When Y₄CP [C2/c, No. 15] is calculated with r2SCAN+rVV10, the magnetisation μ_0M is 0.052 T and the electron spin polarisation at ε_F is 23 %.
We ran r²SCAN on Ti₄SnGeC₂ [P6̄m2, No. 187] and found that its formation energy is -0.84 eV per atom.
When the calcium gold silicide CaAu₂Si₂ [I4/mmm, No. 139] (same cell size and shape as CaAu₂Ge₂) is calculated with HISS, the lowest optical phonon frequency at Γ (imaginary shown as negative) is 30.14 cm-1.
When CeTiSbO6 [P312] is calculated with HSE06, the calculated minimum vertical gap between the valence and conduction bands is 2.49 eV.
When the cadmium lead telluride CdPb₇Te₈ [R3m, No. 160] is calculated with MACE-MPA-0 (machine-learned potential), the formation energy is -0.28 eV per atom.
When the Li-Cu compound LiCu₃ [I4/mmm, No. 139] is calculated with r²SCAN, the volume is 11.6 A^3/atom.
We ran r²SCAN on the (010) surface of barium indium oxide Ba₅In₂O₂ [C2/m, No. 12] (remark: on (010), with the saddle 0.03 eV below the gas) and found that its ΔE‡_diss from NH₃(g) (r²SCAN) is 0.00 eV.
When the Ti-W compound Ti₂W [P3̄m1, No. 164] is calculated with r²SCAN, the Fermi-level density of states is 1.02 per eV per atom.
We ran HSE06+D3(BJ) on C₁₀H₁₂O₈ [P1̄, No. 2] (under 6 GPa) and found that its volume is 7.7 A^3/atom. Experimentally, C10H12O8 (P-1) at ambient pressure has a volume of 9.93 Å³/atom (295 K, diffraction).
We ran PET-OMat-S (machine-learned potential) on BAl3Sb2As2 [Cmm2] and found that its lowest optical phonon frequency at Γ (imaginary shown as negative) is 76.94 cm-1.
When Heusler Ni2MnSn [Fm-3m] is calculated with r²SCAN, the net spin moment is 1.11 Bohr magnetons per atom. In experiments on it, the saturation moment per atom is 1.01 μB (L21).
We ran r²SCAN on TiTa5Nb4 [C2/m] and found that its lightness (L*) is 73, its redness (a*) is 6, its b* is -3 and its CIE 1976 a,b chroma is 7.